Simulation summary

CdNiCrO4 in Imma, no. 74 was studied in DFT-r2SCAN, where its calculated E_gap equals 0.00 eV.

Experiment gives PbHfO3 (Pbam) a volume of 14.10 Å³/atom (100 K, diffraction). Within DFT-HSE06, PbHfO3 in P4mm is found to have a volume of 14.3 Å³/atom.

Within HSEsol, Cs3P7 in R3, no. 146 is found to have a calculated minimum direct energy gap of 1.99 eV, a mass density of 2.92 g/cm³ and an energy relative to the most stable decomposition products of 64 meV atom⁻¹.

potassium tritelluride in Pmmn, no. 59 was studied in r2SCAN+rVV10, where its O2 mass uptake (step 1) equals 5.2 %.

Within DFT-r2SCAN, Pb2SiN4 in Fd-3m, no. 227 is found to have a mass density of 9.28 g/cm³, an energy relative to the most stable decomposition products of 983 meV atom⁻¹, a cohesive energy of 3.66 eV/atom and a D(E_F) of 0.02 per eV per atom.

Cs2CuAuS2 in C2/m, no. 12 was studied in DFT-r2SCAN, where its volume equals 33.0 Å³/atom.

CoFe2TcO6 in Pna2_1, no. 33 was studied in r2SCAN linear response, where its paramagnetic Curie temperature θ_p from linear-response theory equals -935 K.

Within DFT-PBE, La2Mg in I4/mmm is found to have a compression modulus of 29 GPa.

LaCoSi in P4/nmm, no. 129 was studied in DFT-PBE, where its formation energy from the elements equals -0.68 eV/atom.

SrFe4B4 in P4_2/n, no. 86 was studied in DFT-r2SCAN, where its mass density equals 5.92 g/cm³, its energy relative to the most stable decomposition products equals 155 meV atom⁻¹, its cohesive energy equals 5.17 eV/atom and its D(E_F) equals 0.35 per eV per atom.

Within DFT-PBEsol, elemental silver (at 3 GPa) (remark: doubtful) is found to have a density of states N(E) averaged over approximately E_F ± 0.2 eV of 0.260 states/eV per atom.

A free-standing 2D crystal of HfSnS2Se2 in P2/m, no. 10 (3 layers) was studied in SevenNet-0+D3(BJ) (machine-learned potential), where its energy of cleavage equals 0.35 J/m^2.

Experiment gives Ti2AlC (P63/mmc) a density of 4.1 g/cm³ (211 MAX phase) and a = 3.058, c = 13.649 Å (polycrystal). Ti2AlC MAX phase was studied in DFT-PBEsol, where its mass density equals 4.107 g/cm³, its mean distance to the closest neighbouring atom equals 2.285 Å, its lattice constant a equals 3.038 Å, its c-axis lattice parameter equals 13.63 Å and its average distance from the Ti site to its 3 nearest neighbors equals 2.090 Å.

MgAlPTe in P3m1, no. 156 was studied in DFT-r2SCAN, where its magnetic moment equals 0.00 Bohr magnetons per atom.

Within DFT-r2SCAN, Gd3MgN in Pm-3m, no. 221 is found to have a rigidity modulus of 40.7 GPa and a Young's modulus of elasticity of 103 GPa.

Within DFT-r2SCAN, LiBeBO3 in Cc, no. 9 is found to have a formation energy from the elements of -2.66 eV/atom.

CsBiTe4 in P4/nbm, no. 125 was studied in r2SCAN+rVV10, where its volume equals 38.3 Å³/atom.

ordered PbSn0.5Ge0.5S2 in Cm, no. 8 was studied in DFT-r2SCAN, where its hole effective mass in the heaviest direction equals 3.85 m_e, its energy separation to the next band at the valence band maximum equals 0.59 eV, its smallest splitting between the lowest and next conduction bands near the conduction band minimum equals 1.62 eV, its smallest energy separation to the next band among states near the valence band maximum equals 0.31 eV and its m*_max (electrons and holes, all directions) equals 3.85 m_e.

Within vdW-DF-cx, yttrium(III) chloride in P6_3/m, no. 176 is found to have a magnetic moment of 0.00 Bohr magnetons per atom.

Within DFT-r2SCAN, 2H-tantalum(IV) sulfide in P6_3/mmc, no. 194 is found to have a minimum principal-axis plasma energy ħω_p,min of 1.27 eV, a flat-surface solar absorptance of 69 %, a LSPR quality factor −ε′/ε″ (λ = 633 nm) of 0.00, a reflectance at 633 nm of 22 % and a daylight transmittance at a film thickness of 10 nm of 72 %.

BaV2As2 in I4/mmm, no. 139 was studied in DFT-PBEsol, where its magnetic moment equals 0.00 Bohr magnetons per atom.

Mn3FeO4 in P222, no. 16 was studied in r2SCAN+U (remark: the magnetic order is undecided), where its magnetic moment equals 0.12 Bohr magnetons per atom.

Within GLLB-SC, ordered Hf0.5Zr0.5SiO4 in Amm2, no. 38 (at 6 GPa) is found to have a harmonic average of the effective mass of holes over crystal directions of 1.872 m_e.

Within DFT-r2SCAN, AlB2-type zirconium diboride in P6/mmm, no. 191 (remark: metallic, and in good metals electrons carry most of the heat) is found to have a κ_e (Wiedemann–Franz, 300 K) of 140 W/m-K, a Debye sound velocity of 6.84 km s⁻¹, a highest acoustic velocity v_max over all propagation directions of 9.86 km s⁻¹, a minimum sound velocity over all directions of 5.59 km s⁻¹, an acoustic impedance Z (polycrystal) of 58.3 MRayl and a Cahill minimum thermal conductivity κ_min at 300 K of 1.67 W/m-K.